Computed values

| compound | space group | case | experiment | method | remark | result |
|---|---|---|---|---|---|---|
| TiH4As2O9 | I4 | start: r²SCAN | - | G0W0@r²SCAN | - | lowest direct Eg^QP (G0W0 from r2SCAN) 6.50 eV; minimum direct gap minus fundamental gap from G0W0 on top of r2SCAN 0.03 eV |
| Mg3In | I4/mmm | wavelength: 300, thickness: 10 | - | PBEsol | - | C*ab 0.00; fraction of incident solar radiation absorbed by a flat surface 12 %; visible light transmittance of a film 10 nm thick 20 %; width of the photon-energy range with indefinite permittivity 0.00 eV; polarised reflectance contrast ΔR at 300 nm 3 points |
| GdRbS2 | R-3m | - | - | r²SCAN+rVV10 | - | mass density 4.62 g/cm3; decomposition energy (negative if stable) -184 meV atom⁻¹; cohesion energy 4.96 eV per atom |
| Mg2ScAlTe5 | P3m1 | - | - | r²SCAN | - | calculated smallest valence-to-conduction band separation at the same k-point 1.04 eV |
| Al12NbTaTi2 | Pmmm | neutral Ta antisite on the Al site (TaAl) (site 1 of 6), 32-atom supercell | - | PBEsol | - | DOS within ~0.4 eV of EF 0.328 states/eV per atom |
| ordered Mg0.4Cd0.6S | R3m | - | - | r²SCAN+rVV10 | - | mass density 3.78 g/cm3; decomposition energy (negative if stable) 24 meV atom⁻¹; cohesion energy 3.42 eV per atom |
| CaF2 | Fm-3m | - | volume 13.58 Å³/atom (diffraction) | RPBE | - | volume 14.7 Å3/atom |
| HBO2 | Cmc21 | - | HBO2 (P21/c): volume 8.88 Å³/atom (diffraction) | r²SCAN+D4 | - | volume 6.3 Å3/atom |
| Cs2InBiH2 | Imm2 | - | - | r²SCAN | - | magnetic moment 0.00 μB/atom |
| LaF3 | P-3c1 | - | - | r²SCAN | - | magnetic moment 0.00 μB/atom |
| SrAg2SiS4 | I222 | - | - | r²SCAN+rVV10 | - | E_form -1.02 eV per atom |
| TaS2 | R-3m | sheet, 4 layers | - | rev-vdW-DF2 | - | cleavage energy Ecl 0.55 J m-2 |
| ordered GaTe0.5Se0.5 | R3m | freestanding sheet, 3 monolayers | - | MACE-MPA-0+D3(BJ) (machine-learned potential) | - | cleavage energy Ecl 0.37 J m-2 |
| K2FeO5P | P21 | - | - | r²SCAN+U | - | highest magnetic moment on any atom 3.70 μ_B; spontaneous magnetization 0.00 T; lowest energy among non-FM spin configurations, referenced to FM -204.3 meV per magnetic atom |
| LiMnPO4 | Pnma | +3% uniaxial strain along [001], other dimensions held | - | PBEsol | not the ground state | me* 4.03 m₀ |
| SnInCaH | P3m1 | - | - | r²SCAN+rVV10 | - | mass density 5.04 g/cm3; decomposition energy (negative if stable) 107 meV atom⁻¹; cohesion energy 3.04 eV per atom |